Calculations on GdCuO3 (gadolinium copper oxide) (Pnma) with r2SCAN yield a largest local spin moment inside an integration sphere of 6.88 Bohr magnetons and an E(best non-AM order) − E(best AM order) of -0.9 meV per magnetic atom.

Calculations on FeCo3Sb12 (iron cobalt antimonide) (R-3) with r2SCAN yield a largest local spin moment inside an integration sphere of 1.45 Bohr magnetons.

Calculations on Y2FeCu intermetallic (Amm2) with r2SCAN yield a largest local spin moment inside an integration sphere of 2.61 Bohr magnetons.

Calculations on La5Co2Cu2 intermetallic (Ima2) with r2SCAN yield a largest local spin moment inside an integration sphere of 0.38 Bohr magnetons, an average spin splitting in the highest 1 eV of occupied states of 0.019 eV and an avg. spin splitting (CBM to CBM + 1 eV) of 0.011 eV.

Calculations on Y6PdZn intermetallic (I4/mmm) with r2SCAN yield a largest local spin moment inside an integration sphere of 0.46 Bohr magnetons.

With r2SCAN, we obtain for Mn2CoSb (manganese cobalt antimonide) (Imm2) a largest local spin moment inside an integration sphere of 3.73 Bohr magnetons.

Calculations on Cs4CaMn3Cl12 (cesium calcium manganese chloride) (Im-3m) with r2SCAN+U+rVV10 yield a largest local spin moment inside an integration sphere of 4.46 Bohr magnetons.

With r2SCAN, we obtain for Ta4VFe3 intermetallic (Pmmm) a largest local spin moment inside an integration sphere of 1.63 Bohr magnetons.

With r2SCAN, we obtain for BaAgCrSe3 (P21/m) a largest local spin moment inside an integration sphere of 2.99 Bohr magnetons.

Calculations on Li2CoGaF8 (lithium cobalt gallium fluoride) (Cmmm) with r2SCAN+U yield a largest local spin moment inside an integration sphere of 3.09 Bohr magnetons.

With r2SCAN, we obtain for Sc2HfZr4Ti (P4/mmm) a largest local spin moment inside an integration sphere of 1.14 Bohr magnetons.

Calculations on YFeC2 (yttrium iron carbide) (Cc) with r2SCAN yield a largest local spin moment inside an integration sphere of 1.55 Bohr magnetons, an average spin splitting in the highest 1 eV of occupied states of 0.180 eV, an avg. spin splitting (CBM to CBM + 1 eV) of 0.22 eV, a max. current spin polarization P_max of 14 % and an E(best non-AM order) − E(best AM order) of 6.0 meV per magnetic atom.

With r2SCAN, we obtain for NiHfON (P21/m) a largest local spin moment inside an integration sphere of 0.30 Bohr magnetons.

With r2SCAN, we obtain for NbMnIr2 intermetallic (P4/mmm) a largest local spin moment inside an integration sphere of 3.43 Bohr magnetons.

With r2SCAN+rVV10, we obtain for K3Ce2VSe6 (potassium cerium vanadium selenide) (C2/m) a largest local spin moment inside an integration sphere of 2.42 Bohr magnetons.

With r2SCAN+U+rVV10, we obtain for Tl2CuBr4 (thallium copper bromide) (P4/mmm) a largest local spin moment inside an integration sphere of 0.44 Bohr magnetons.

With r2SCAN, we obtain for FrF2 (francium fluoride) (I4/mmm) a largest local spin moment inside an integration sphere of 0.47 Bohr magnetons.

With r2SCAN+U, we obtain for KCrF3 (potassium chromium fluoride) (I4/mcm) a largest local spin moment inside an integration sphere of 3.10 Bohr magnetons and an E(best non-AM order) − E(best AM order) of -38 meV per magnetic atom. In experiments on KCrF3 (monoclinic perovskite (I112/m), C2/m), the ordered moment is 3.34 μB (for Cr, 10 K, neutron powder diffraction).

With r2SCAN, we obtain for CePd2Sn2 intermetallic (P21/m) a largest local spin moment inside an integration sphere of 1.04 Bohr magnetons.

With r2SCAN, we obtain for Ni3RhSe6 (nickel rhodium selenide) (R3) a largest local spin moment inside an integration sphere of 0.77 Bohr magnetons.

Calculations on Sc6Fe2Ir (Immm) with r2SCAN yield a largest local spin moment inside an integration sphere of 2.24 Bohr magnetons.

Calculations on Zr4FeAg (P4/mcc) with r2SCAN yield a largest local spin moment inside an integration sphere of 1.08 Bohr magnetons.

Calculations on Br6Fe2I2Li (P-1) with r2SCAN+U+rVV10 yield a largest local spin moment inside an integration sphere of 3.84 Bohr magnetons.

Calculations on SrRuF5 (C2/c) with r2SCAN yield a largest local spin moment inside an integration sphere of 0.63 Bohr magnetons, an average spin splitting in the highest 1 eV of occupied states of 0.003 eV, an avg. spin splitting (CBM to CBM + 1 eV) of 0.015 eV and an E(best non-AM order) − E(best AM order) of -0.1 meV per magnetic atom.

With r2SCAN+rVV10, we obtain for GdICl2 (C2/m) a largest local spin moment inside an integration sphere of 6.95 Bohr magnetons.

With r2SCAN+rVV10, we obtain for BrCl8K2 (P-1) a largest local spin moment inside an integration sphere of 0.17 Bohr magnetons.

With r2SCAN+U, we obtain for B7BrCo3O13 (F222) a largest local spin moment inside an integration sphere of 2.60 Bohr magnetons.

With r2SCAN, we obtain for Sc13Sn2 intermetallic (P-1) a largest local spin moment inside an integration sphere of 0.36 Bohr magnetons.

Calculations on Cm(CN2)Cl (P21/m) with r2SCAN yield a largest local spin moment inside an integration sphere of 6.54 Bohr magnetons.

Calculations on WFePt4 intermetallic (P4/mmm) with r2SCAN yield a largest local spin moment inside an integration sphere of 3.35 Bohr magnetons.

Calculations on MgMnO8Se2 (I-4m2) with r2SCAN+U yield a largest local spin moment inside an integration sphere of 4.33 Bohr magnetons.

With r2SCAN, we obtain for Ti8FeSi2 (Immm) a largest local spin moment inside an integration sphere of 0.64 Bohr magnetons.